Within r2SCAN+rVV10, Na2SiO2(OH)2·4H2O (space group P-1) is found to have a bandgap pressure coefficient αP of 133 meV/GPa, a theoretical change in band gap per unit volumetric strain of -4.98 eV, a theoretical direct-gap volume deformation potential aV of -4.95 eV and a hydrostatic bulk modulus of 37.3 GPa.
Within DFT-r2SCAN, tetragonal NaAlH4 is found to have a bandgap pressure coefficient αP of -41.0 meV/GPa, a theoretical change in band gap per unit volumetric strain of 0.84 eV, a theoretical direct-gap volume deformation potential aV of 1.02 eV and a hydrostatic bulk modulus of 20.5 GPa.
Within r2SCAN+U, Gd2Mo2O7 (space group I4_1/a) is found to have a bandgap pressure coefficient αP of -11.3 meV/GPa, a theoretical change in band gap per unit volumetric strain of 2.19 eV, a theoretical direct-gap volume deformation potential aV of 1.35 eV, a fractional change in magnetic moment per fractional change in volume of 0.05 and a hydrostatic bulk modulus of 194 GPa. Experimentally, Gd2Mo2O7 (Fd-3m) has a bulk modulus of 151.8 GPa (powder, 295 K, synchrotron XRD in a diamond anvil cell).
Cs3VO2(SO4)2 (space group P2/c) was studied in DFT-r2SCAN, where its bandgap pressure coefficient αP equals 36.5 meV/GPa, its theoretical change in band gap per unit volumetric strain equals -0.66 eV, its theoretical direct-gap volume deformation potential aV equals -0.65 eV and its hydrostatic bulk modulus equals 18.0 GPa.
Within DFT-r2SCAN, AuGeP (space group R3m) is found to have a bandgap pressure coefficient αP of -61.7 meV/GPa, a theoretical change in band gap per unit volumetric strain of 4.17 eV, a theoretical direct-gap volume deformation potential aV of 2.43 eV and a hydrostatic bulk modulus of 67.6 GPa.
orthorhombic MgSiN2 was studied in DFT-r2SCAN, where its bandgap pressure coefficient αP equals 50.7 meV/GPa, its theoretical change in band gap per unit volumetric strain equals -9.45 eV, its theoretical direct-gap volume deformation potential aV equals -9.88 eV and its hydrostatic bulk modulus equals 186 GPa. Measurements on it find a bulk modulus of 184 GPa (powder).
Within DFT-r2SCAN, TaFeRuAl (space group F-43m) is found to have a bandgap pressure coefficient αP of -5.9 meV/GPa, a theoretical change in band gap per unit volumetric strain of 1.46 eV, a theoretical direct-gap volume deformation potential aV of -0.94 eV and a hydrostatic bulk modulus of 247 GPa.
Within r2SCAN+rVV10, AsOF (space group Pna21) is found to have a bandgap pressure coefficient αP of -17.6 meV/GPa, a theoretical change in band gap per unit volumetric strain of 0.20 eV, a theoretical direct-gap volume deformation potential aV of 0.08 eV and a hydrostatic bulk modulus of 11.6 GPa.
Ca3Cu3(PO4)4 (space group P2_1/c) was studied in DFT-r2SCAN, where its bandgap pressure coefficient αP equals 3.8 meV/GPa, its theoretical change in band gap per unit volumetric strain equals -0.28 eV, its theoretical direct-gap volume deformation potential aV equals -0.24 eV, its fractional change in magnetic moment per fractional change in volume equals 0.07 and its hydrostatic bulk modulus equals 73.4 GPa.
Within r2SCAN+rVV10, Sb2TeS2 (space group C2/m) is found to have a bandgap pressure coefficient αP of -11.2 meV/GPa, a theoretical change in band gap per unit volumetric strain of 0.18 eV, a theoretical direct-gap volume deformation potential aV of 0.09 eV and a hydrostatic bulk modulus of 16.3 GPa.
MgF2 (space group Pa-3) was studied in DFT-r2SCAN, where its bandgap pressure coefficient αP equals 68.2 meV/GPa, its theoretical change in band gap per unit volumetric strain equals -7.89 eV, its theoretical direct-gap volume deformation potential aV equals -7.89 eV and its hydrostatic bulk modulus equals 116 GPa. Measurements on MgF2 (Pa-3) find a bulk modulus of 123 GPa (PdF2 type).
Within DFT-r2SCAN, TlTiWO5F (space group Ima2) is found to have a bandgap pressure coefficient αP of -10.7 meV/GPa, a theoretical change in band gap per unit volumetric strain of 0.91 eV, a theoretical direct-gap volume deformation potential aV of 0.04 eV and a hydrostatic bulk modulus of 85.2 GPa.